* Cr3K2Cl2F6 [P2_1/c]: r²SCAN+U average volume per atom 18 Å3/atom; vs measured: volume = 17.41 Å³/atom (293 K, diffraction)
* K3U3GeS8 [R-3m]: r²SCAN+rVV10 U–S nearest-neighbor distance 2.73 Å, Ge–S nearest-neighbor distance 2.74 Å, K–S nearest-neighbor distance 3.16 Å
* NaGaO2 (sodium gallate) [Pbca], Ni_i: r²SCAN single-atom nickel binding energy in the host -2.95 eV, partial atomic volume of a single added Ni atom 9.5 Å3, Ni-induced change in net cell magnetic moment (one atom added) 0.00 Bohr magnetons
* ordered Sr0.2Ca0.8O [R-3m]: HSE total magnetic moment per atom 0.0 μ_B/atom
* Tl2NpSnS4 [P2/m]: r²SCAN+rVV10 shifted to the HSE06 gap theoretical absorption onset relative to the band gap 0.49 eV, direct absorption onset at α = 10 μm⁻¹ 2.61 eV, direct optical absorption coefficient α at λ = 589 nm 4.5 per μm, ideal solar cell efficiency for a 0.5 μm thick absorber with direct absorption only 17.5 %
* ZrPd2Hg [Fmmm]: HSE DOS within ~0.4 eV of EF 0.500 states/eV per atom, frequency of the highest optical mode at Γ in the computed cell 198.2 1/cm
* CoCrBaP2 [I-4m2]: r²SCAN EFG Vzz (Ba) -9.61 ×10²¹ V/m², quadrupole asymmetry parameter for barium 0.00, Ba NQCC (absolute value) 54.8 MHz, position of the highest-frequency peak in the barium NQR spectrum 27.4 MHz, EFG Vzz (Cr) 2.91 ×10²¹ V/m², quadrupole asymmetry parameter for chromium 0.00
* Bi3SbTe6 [P2_1/m], 121Sb Mössbauer spectroscopy: r²SCAN+rVV10 chemical isomer shift of antimony with respect to InSb -5.09 mm/s, Sb quadrupole coupling constant 5.22 mm/s, EFG Vzz (Sb) -11.9 ×10²¹ V/m², quadrupole asymmetry parameter for antimony 0.15
* NiMg2LaCa [P4/mmm]: r²SCAN optical absorption per unit volume of a small spherical particle in water between 400 and 700 nm 22 μm²/μm³, optical absorption per unit volume of a small spherical particle in water between 700 and 1350 nm 7.5 μm²/μm³
* Ir6Cr5V [Immm]: r²SCAN elastic stiffness constant C11 337 GPa, elastic stiffness constant C12 197 GPa, elastic stiffness constant C13 162 GPa, elastic stiffness constant C22 356 GPa, elastic stiffness constant C23 191 GPa, elastic stiffness constant C33 364 GPa
* Ti2CuBa3O8 [C2/m]: r²SCAN volumetric mass density 5.36 g/cm³
* WSeTe [C2/m], -3% biaxial strain in the (100) plane, other dimensions held: rVV10 wavenumber of the lowest-lying optical phonon at the Brillouin zone centre (negative if imaginary) 96.56 1/cm
* delafossite YCuO2 [R-3m]: GGA-PBEsol average volume per atom 15 Å3/atom
* GaPdLiO4 [Imma]: r²SCAN modulus of rigidity (G) 70.1 GPa, Young's modulus 179 GPa, Poisson's coefficient ν 0.28, volumetric mass density 5.57 g/cm³, hydrostatic bulk modulus 133 GPa, AU 0.29
* In3PtRh2Mg3 [P-62m]: mBEEF formation energy from the elements -0.6 eV per atom
* Sb4PTe7 [P-3m1]: r²SCAN+rVV10 colour parameter L* 90, a* -1, b* value -3, CIE 1976 a,b chroma 3